Calculated properties

DFT-PBEsol run on calcium copper phosphide (CaCuP) in P6_3/mmc, hexagonal finished: volume = 17.8 A^3/atom
GFN1-xTB (tight binding) run on Ge2SiC in P-4m2, -3% uniaxial strain along [001] finished: volume = 17.8 A^3/atom
r²SCAN+rVV10 run on Pb2InS2I in P3m1, trigonal finished: volume = 30.3 A^3/atom
DFT (r2SCAN) run on Li2BaPb in Pmmn finished: volume = 29.2 A^3/atom
r²SCAN+rVV10 run on MoTeO5 in C2 finished: volume = 13.2 A^3/atom
r²SCAN+rVV10 run on hexagonal BaZrSe3 in P6_3/mmc, hexagonal finished: volume = 28.4 A^3/atom
SevenNet-l3i5 (machine-learned potential) run on ordered Ta0.5Nb1.5O5 in Cm, monoclinic finished: volume = 14.4 A^3/atom
PET-MAD-S 1.6+D3(BJ) (machine-learned potential) run on zinc telluride (ZnTe) in F-43m, cubic, ε_biax = -2.4% in the (001) plane finished: volume = 27.4 A^3/atom [experimental value: unstrained ZnTe (F-43m): volume = 28.08 Å³/atom (diffraction)]
DFT (r2SCAN) run on BaB2O3F2 in P321, trigonal finished: volume = 10.8 A^3/atom
DFT (r2SCAN) run on γ-TiAl in P4/mmm, -1.5% biaxial strain in the (001) plane finished: volume = 15.8 A^3/atom
DFT (r2SCAN) run on titanium boride (TiB12) in Fm-3m, cubic finished: volume = 7.6 A^3/atom
DFT (r2SCAN) run on intermetallic BaAcAl6 in P4/nmm, tetragonal finished: volume = 24.8 A^3/atom
r²SCAN+rVV10 run on YMnSbO in P4/nmm, tetragonal finished: volume = 19.3 A^3/atom
r²SCAN+rVV10 run on La2GeSiTe in R3m, rhombohedral finished: volume = 27.1 A^3/atom
DFT (r2SCAN) run on nickel copper silicide (NiCuSi) in P6_3/mmc, hexagonal finished: volume = 11.2 A^3/atom
r²SCAN+U run on BiNiReO6 in P21 finished: volume = 14.9 A^3/atom
DFT-PBE run on platinum beryllium germanide (PtBeGe) in F-43m, cubic finished: volume = 15.7 A^3/atom
DFT (r2SCAN) run on titanium cobalt arsenide (TiCoAs) in Pnma, orthorhombic finished: volume = 13.3 A^3/atom
r²SCAN+rVV10 run on β-OsP4 in P-1, triclinic finished: volume = 15.6 A^3/atom
r²SCAN+rVV10 run on LiVWO6 in Cm finished: volume = 11.4 A^3/atom
DFT (r2SCAN) run on Ti5Al2C3 MAX phase finished: volume = 13.1 A^3/atom
DFT (r2SCAN) run on Ni3Be2Sb2 in R-3m finished: volume = 14.8 A^3/atom
DFT (r2SCAN) run on intermetallic Cu2TlGa5 in P4/nmm, tetragonal finished: volume = 18.4 A^3/atom
r²SCAN+rVV10 run on CuHgSbSe3 in Cmc2_1, orthorhombic finished: volume = 25.6 A^3/atom
DFT (r2SCAN) run on mercury rhodium tantalum oxide (Hg2RhTaO6) in C2, monoclinic finished: volume = 14.0 A^3/atom
DFT (r2SCAN) run on Li5Hg2As3Se12 in I-4, tetragonal finished: volume = 25.3 A^3/atom
DFT-PBEsol run on CsScBr2Cl in P4/mmm, tetragonal, ε_biax = +0.75% in the (110) plane finished: volume = 29.3 A^3/atom
DFT (r2SCAN) run on ytterbium magnesium silicide (YbMgSi) in P-62m, hexagonal finished: volume = 21.6 A^3/atom
r²SCAN+D4 run on (C2H6O)2(Br2) in C2, monoclinic finished: volume = 11.6 A^3/atom
DFT (r2SCAN) run on Ta2Be3C4 in P63/mmc finished: volume = 9.5 A^3/atom
r²SCAN+rVV10 run on Li2CoS2 in P42/nmc finished: volume = 16.3 A^3/atom
r²SCAN+rVV10 run on lithium nickel nitride (Li2NiN) in P6/mmm, hexagonal finished: volume = 10.6 A^3/atom